Computed values

Formula; Symmetry; Case; expt.; Functional; Remark; Result
Ga4SnO7; Pmn21; at 300 K; -; DFT-r2SCAN; -; "κ_lat 3.7 W/(m·K); κ_lat without phonon-isotope scattering 3.7 W/(m·K); lattice thermal conductivity at a grain size of 100 nm 2.5 W/(m·K); thermal diffusivity due to phonons 1.7 mm²/s; C_V per unit volume 2.15 MJ/(m³ K); anharmonic phonon linewidth as a percentage of phonon frequency (weighted by heat capacity) 1.7"
AgCuIn2Sn2S8; Imm2; -; -; r2SCAN+SOC; The undoped crystal's own electrons and holes change the coefficient by 10 μV/K or more up to 10¹⁸ per cm³ at 600 K and up to 10¹⁹ at 900 K, and the second set's often at heavier doping and lower temperature too. Those values, of which some even have their sign reversed, hang on the gap, and on giving electrons and holes the same relaxation time. r2SCAN usually makes a gap too narrow. HSE06 gives these bands a gap of 1.38 eV; "intrinsic carrier concentration at 600 K 7.7e+16 cm⁻³; intrinsic carrier concentration at 900 K 1.9e+18 cm⁻³"
Ba3P2O; Pbam; -; -; r2SCAN+rVV10; -; "elastic stiffness constant C44 31.3 GPa; elastic stiffness constant C55 33.8 GPa; elastic stiffness constant C66 18.6 GPa"
TeO1.75S0.25; P41212; configurationally random alloy; -; DFT-r2SCAN; -; "mixing enthalpy 52.7 meV/atom; alloy interaction parameter 0.723 eV per shared site; density 5.30 g/cc; relative excess volume V^E/V_Vegard 4.3 %"
Ba2NiSi3; P-62m; -; -; DFT-r2SCAN; -; "real part of the dielectric constant at a wavelength of 633 nm 4.2; ε_2 at 633 nm 8.4"
Mg5In; Cmmm; -; -; DFT-r2SCAN; -; K_0 43 GPa
Li2SnF6 (lithium hexafluorostannate); P-31m; on the lattice of Li2PbF6; -; DFT (LDA); -; theoretical electronic band gap 5.34 eV
Sr2V2O7; C2/m; Cl on O's site, site 2c at 0 0 0.5; -; r2SCAN with HSE06 band edges; further charges may be stable; "zero-phonon line for hole capture in charge state 0 3.61 eV; E_rel (h⁺ capture at q = 0) 0.87 eV; average phonon energy for hole capture in charge state 0 83 meV; lower limit of the Huang-Rhys parameter for hole capture at q = 0 10.5; classical barrier for nonradiative hole capture in charge state 0 2.14 eV; PL peak position for radiative hole capture by the 0 charge state 2.74 eV"
La3Co2In7; Cmmm; -; -; DFT-r2SCAN; -; "La 5d projected DOS at the Fermi level (states/eV per La atom) 0.50; La 4f projected DOS at the Fermi level (states/eV per La atom) 0.059; Co 3d projected DOS at the Fermi level (states/eV per Co atom) 0.76; In 5s projected DOS at the Fermi level (states/eV per In atom) 0.022; In 5p projected DOS at the Fermi level (states/eV per In atom) 0.26"
BaSr3O4; Cmmm; V on Sr's site, site 2b at 0.5 0 0; -; DFT-HSE06; -; "ε(+3/+2) − E_v 1.52 eV; E_c − ε(+3/+2) 2.65 eV; ε(+2/+1) − E_v 2.54 eV; E_c − ε(+2/+1) 1.62 eV; ε(+1/0) − E_v 3.19 eV; E_c − ε(+1/0) 0.98 eV"
BaGeSe2; Pmc21; -; -; r2SCAN+rVV10 and r2SCAN; -; "conduction-band Fröhlich electron–phonon coupling constant 1.18; electron polaron binding energy E_p 24 meV; conduction-band polaron mass 0.61 m0; Fröhlich α (holes) 1.46; polaronic binding energy of a hole 30 meV; hole polaron effective mass 1.0 m0"
Y5Se7; C2/m; -; -; r2SCAN+rVV10; -; "volume-specific absorption cross-section σ_abs/V of a small sphere in H₂O (400–700 nm) 1.9 μm²/μm³; volume-specific absorption cross-section σ_abs/V of a small sphere in H₂O (700–1350 nm) 7.1 μm²/μm³"
PbLaN; P4/nmm; -; -; SevenNet-0 (machine-learned potential); -; formation energy per atom -0.79 eV atom⁻¹
CsNaSnI6; P312; -; -; r2SCAN+rVV10; -; "Cs 5p orbital occupancy per atom 6.0; cesium 5p band centre (filled states only, valence band top at zero) -7.30 eV; Sn 5s orbital occupancy per atom 1.3; tin 5s band centre (filled states only, valence band top at zero) -7.15 eV; Sn 5p orbital occupancy per atom 2.1; I 5p orbital occupancy per atom 5.4"
Hf2Zn; I4/mcm; -; -; DFT-r2SCAN; -; "Hf 5d projected DOS at the Fermi level (states/eV per Hf atom) 0.85; Zn 3d projected DOS at the Fermi level (states/eV per Zn atom) 0.014"
famatinite-type In0.75Ga0.25As; -; +3% uniaxial strain along [001]; unstrained In0.75Ga0.25As (alloy, F-43m): band gap = 0.57 eV (12 K, band-to-band photoluminescence peak); DFT-HSE06; -; theoretical direct band gap 0.406 eV
CaAc2TlN; P4/mmm; -; -; r2SCAN+rVV10; -; average volume per atom 28.2 Å³/atom
a-Si0.8Ti0.2O1.22N0.52/4H-SiC; -; -; -; dielectric-dependent PBE0; a learned potential made the glass; theoretical gate dielectric bandgap 5.438 eV
low-temperature lawsonite CaAl2Si2O7(OH)2·H2O; Pna21; -; CaAl2Si2O7(OH)2(H2O) (lawsonite, Cmcm): density = 3.09 g/cm³ (given as specific gravity); DFT-r2SCAN; -; "E above hull 0.0 meV/atom; cohesive energy (E_coh) 5.53 eV atom⁻¹; density 3.11 g/cc"
Ba2Mg2Bi3; C2/m; -; -; r2SCAN+SOC; -; "spin splitting of the valence band 0.00 meV; spin-splitting parameter α of the valence band 0.00 eV Å; conduction-band spin splitting 0.00 meV; spin-splitting coefficient α for conduction electrons 0.00 eV Å"
C12H14N4; P-1; -; -; r2SCAN+rVV10; -; "slope of E_g versus pressure -119 meV/GPa; theoretical bandgap volume deformation potential α_V 1.98 eV; theoretical derivative of the smallest direct gap with respect to ln V 2.17 eV; inverse volume compressibility 16.7 GPa"
Mg2CdZnSe3S; Cm; -; -; vdW-DF3-opt1; -; average volume per atom 24.9 Å³/atom
K5AuI4; C2/m; -; -; DD-PBE0; -; theoretical electronic band gap 5.16 eV
Ba6O3NF2; C2/m; -; -; DFT-r2SCAN; -; "average Bader volume per Ba atom 26.3 Å3; average Bader volume per O atom 17.1 Å3; average Bader volume per N atom 20.7 Å3; average Bader volume per F atom 15.5 Å3"
ordered Ba0.5Sr1.5Si; Pmc21; holes; -; HSE06+SOC; -; "thermopower S with 1e+18 carriers/cm³ at 600 K 500 μV/K; thermopower S with 1e+19 carriers/cm³ at 600 K 340 μV/K; thermopower S with 1e+20 carriers/cm³ at 600 K 168 μV/K"
Li2Sc2NpS6; C2/m; -; -; DFT-r2SCAN; -; electron effective mass m* 3.60 m0
TiMoReS6; P3m1; -; -; DFT (LDA); doubtful: it includes the strain energy of another functional's geometry; formation energy per atom -0.95 eV atom⁻¹
Sc2CO; R-3m; -; -; DFT-r2SCAN; -; ρλ figure of merit along the worst transport axis 647 ×10⁻¹⁶ Ω m²
PtRuO4; Cmmm; -; -; DFT-r2SCAN; -; "intensity reflection coefficient at 450 nm 34 %; intensity reflection coefficient at 550 nm 34 %; intensity reflection coefficient at 633 nm 33 %; intensity reflection coefficient at 650 nm 33 %"
a-Hf14.5La12.2Al9.8Zr2.7O47.4N13.4; -; -; -; r2SCAN+rVV10; "a learned potential made the glass; this method failed its lab check; its conductivities tend to be low"; "k_AF (T = 300 K) 0.737 W/(m·K); thermal diffusivity D at T = 300 K 0.326 mm²/s"
Ba2YCu5S6; C2/m; at 300 K; -; DFT-r2SCAN; -; "κ_lat 1.3 W/(m·K); κ_lat without phonon-isotope scattering 1.3 W/(m·K); lattice thermal conductivity at a grain size of 100 nm 1.0 W/(m·K); thermal diffusivity due to phonons 0.68 mm²/s; C_V per unit volume 1.93 MJ/(m³ K); anharmonic phonon linewidth as a percentage of phonon frequency (weighted by heat capacity) 5.7"
Zr12Sn2TaMoO32; Fmm2; -; -; DFT-r2SCAN; -; "density 6.39 g/cc; energy relative to the most stable decomposition products 72 meV/atom; cohesive energy (E_coh) 7.03 eV atom⁻¹"